Computed values

Fr2I6InY (Fm-3m, #225) | r2SCAN+D3(BJ)-ATM | mean high-frequency relative permittivity: 3.966 | long-wavelength index of refraction (isotropic average): 1.992 | birefringence Δn (n_e − n_o): 0.000
VSi2/4H-SiC(000-1) Schottky contact | r2SCAN meta-GGA | interface energy E_int: 2.50 J/m^2
F6FeRb2Sb (I4/mmm, #139) | r2SCAN+U | m_e* in the ab plane: 21 m_e | m_e*[001]: 16 m_e
amorphous HfO2-Al2O3 (molar ratio 84.4:15.6) | r2SCAN meta-GGA (remark: a learned potential made the glass) | static relative permittivity ε_r: 16.032
CuPSr (P-6m2, #187), Rb substitutional on Sr, substitution level 1/8 | vdW-DF2 | density of states N(E) averaged over approximately E_F ± 0.4 eV: 0.181 states/eV per atom
AuErZn4 (F-43m, #216) | HSE06 hybrid DFT | density of states N(E) averaged over approximately E_F ± 0.2 eV: 0.418 states/eV per atom | spin polarization around the Fermi energy: -3.61 % | largest atomic spin magnetic moment: 3.059 Bohr magnetons
Hg2Tl7 (C2/m, #12) | r2SCAN+rVV10 | ρ: 11.90 g cm⁻³ | energy relative to the most stable decomposition products: 7 meV/atom | atomisation energy per atom: 1.98 eV atom⁻¹ | density of states at the Fermi level: 0.41 per eV per atom
O13Pb4Sb3Sc (R3m, #160) | HSE06 hybrid DFT | calculated min. direct gap: 3.13 eV | calculated SOC-corrected band gap: 2.31 eV | calculated minimum direct band gap with spin-orbit coupling: 3.00 eV
CrCuPt2 (P4/mmm, #123) | r2SCAN meta-GGA | shortest Cr–Pt bond length: 2.68 Å | shortest Pt–Cu bond length: 2.68 Å
Hf2N6Ti3Zr (C2/m, #12), under an applied pressure of 6 GPa | r2SCAN meta-GGA | density of states N(E) averaged over approximately E_F ± 0.4 eV: 0.374 states/eV per atom
OsAs2(101) [Pnnm] covered by NbN(100) [Fm-3m] | r2SCAN+rVV10 | shortest film–substrate distance: 2.40 Å | interfacial dipole shift: -1.98 eV
Nb3S8V (R-3m, #166) | r2SCAN+rVV10 | DOS at E_F: 0.40 per eV per atom
Fe6Ge6Tm (Immm, #71) | r2SCAN meta-GGA | mean atoms-in-molecules (AIM) basin volume for Tm: 14.1 Å³ | mean atoms-in-molecules (AIM) basin volume for Fe: 11.7 Å³ | mean atoms-in-molecules (AIM) basin volume for Ge: 16.6 Å³
MgTe(11-20) [P63mc]/ZrO2(001) [P42/nmc] heterojunction | r2SCAN+rVV10 with HSE06 band edges | valence band discontinuity ΔE_v (positive if higher in MgTe): 3.01 eV | conduction band discontinuity ΔE_c (positive if higher in MgTe): 0.43 eV
Ni2SnY2 (Immm, #71) | r2SCAN meta-GGA | mean atoms-in-molecules (AIM) basin volume for Y: 16.1 Å³ | mean atoms-in-molecules (AIM) basin volume for Ni: 19.5 Å³ | mean atoms-in-molecules (AIM) basin volume for Sn: 28.0 Å³
amorphous Te83Se11Ge6 | r2SCAN+rVV10 (remark: a learned potential made the glass) | mass density: 5.55 g cm⁻³
TiCu3 (Pmmn) | r2SCAN meta-GGA | formation energy per atom: -0.1 eV atom⁻¹
CuZr (Cm, #8) | r2SCAN+rVV10 | formation energy per atom: -0.1 eV atom⁻¹
metacinnabar (HgS), N substitutional on S | r2SCAN+rVV10 with HSE06 band edges | ε(3+/2+) − E_v: 0.24 eV | E_c − ε(3+/2+): 0.15 eV
La2Be2O5 (C2/c), at 600 K | r2SCAN meta-GGA | phonon frequency below which 50% of the heat is carried for a grain size of 100 nm: 152 1/cm | phonon frequency below which 90% of the heat is carried for a grain size of 100 nm: 564 1/cm
C26H26S2 (P-1, #2), under an applied pressure of 1 GPa | r2SCAN+D3(BJ) | cell parameter a: 4.355 Å | b: 9.072 Å | c: 11.93 Å | ρ: 1.467 g cm⁻³ | nearest-neighbor distance averaged over all atoms: 1.168 Å | min. C–1NN distance: 1.081 Å; vs expt.: C26H26S2 (P-1): a = 4.584, b = 9.223, c = 12.488 Å (single crystal, 120 K, single-crystal X-ray diffraction, on the paper's own axes)
Ag2MgPo4Si (I-4, #82) | r2SCAN meta-GGA | bulk modulus B_0: 37 GPa
Cs4Se9Sn3Sr (R3, #146) | HSE06 hybrid DFT | calculated band gap: 2.6 eV
amorphous Si79Al11Zn10 oxide | r2SCAN with HSE06's shift (remark: a learned potential made the glass) | calculated Tauc gap: 5.75 eV | index of refraction at 633 nm: 1.506